{"compound": "Si2O3F2", "space_group": "P321", "method": "r²SCAN", "calculated E_g [eV]": 7.1}
{"compound": "ZnWN2", "space_group": "P63/mmc", "method": "HSE", "calculated E_g [eV]": 1.0}
{"compound": "BaAu2GeSe4", "space_group": "I222", "system": "on the lattice of BaAu2SiSe4", "method": "MS-PBEl", "calculated E_g [eV]": 0.8}
{"compound": "Ca2NiSbO6", "space_group": "P21/m", "method": "HSE", "calculated E_g [eV]": 0.8}
{"compound": "LaSe2", "space_group": "Immm", "measured": "LaSe2 (P21/c): band gap = 1.06 eV (film, optical transmission)", "method": "sX-LDA", "calculated E_g [eV]": 1.5}
{"compound": "BaSr3Te2Se2", "space_group": "R-3m", "method": "HSE", "calculated E_g [eV]": 2.5}
{"compound": "RbHf2Br9", "space_group": "P2/c", "method": "HSE", "calculated E_g [eV]": 4.1}
{"compound": "V6In2N", "space_group": "Fm-3m", "method": "r²SCAN-L", "calculated E_g [eV]": 0.0}
{"compound": "SrCaZnAs2", "space_group": "Cmc21", "method": "r²SCAN+rVV10", "calculated E_g [eV]": 1.0}
{"compound": "MgNi15Al4", "space_group": "P4/mmm", "method": "r²SCAN", "calculated E_g [eV]": 0.0}
{"compound": "Hf2CoAl4", "space_group": "Cm", "system": "in the unit cell of Ti2CoAl4", "method": "GGA-PBEsol", "calculated E_g [eV]": 0.0}
{"compound": "Nb6WBi", "space_group": "I4/mmm", "method": "r²SCAN", "calculated E_g [eV]": 0.0}
{"compound": "Ca3Sn2N2", "space_group": "I4/mmm", "method": "r²SCAN", "calculated E_g [eV]": 0.0}
{"compound": "CsKCd2BiSb", "space_group": "P3m1", "method": "HSE", "calculated E_g [eV]": 0.0}
{"compound": "La3Ac", "space_group": "I4/mmm", "method": "r²SCAN", "calculated E_g [eV]": 0.0}
{"compound": "Al4Si3N8", "space_group": "P3m1", "method": "HSE", "calculated E_g [eV]": 3.7}
{"compound": "BiHg4Se2Cl5", "space_group": "P21/c", "measured": "band gap = 2.53 eV (powder, diffuse reflectance)", "method": "HSE", "calculated E_g [eV]": 3.1}
{"compound": "C2HgN2", "space_group": "I-42d", "system": "applied [110]–[001] shear of +3%", "method": "EV93", "calculated E_g [eV]": 5.0}
{"compound": "YSeF", "space_group": "P63/mmc", "method": "HSE", "calculated E_g [eV]": 2.7}
{"compound": "RbPb2PuCl8", "space_group": "Pmmm", "method": "HSE", "calculated E_g [eV]": 3.5}
{"compound": "orthorhombic SrCuO2", "measured": "band gap = 1.42 eV (single crystal, 300 K, polarized absorption)", "method": "HSE12s", "calculated E_g [eV]": 0.0}
{"compound": "Ra2AcTaO6", "space_group": "C2/m", "method": "HSE", "calculated E_g [eV]": 5.0}
{"compound": "Cd3HgSSe3", "space_group": "Pm", "method": "HSE", "calculated E_g [eV]": 1.2}
{"compound": "Cs2SrCl4", "space_group": "I4/mmm", "method": "HSE", "calculated E_g [eV]": 6.1}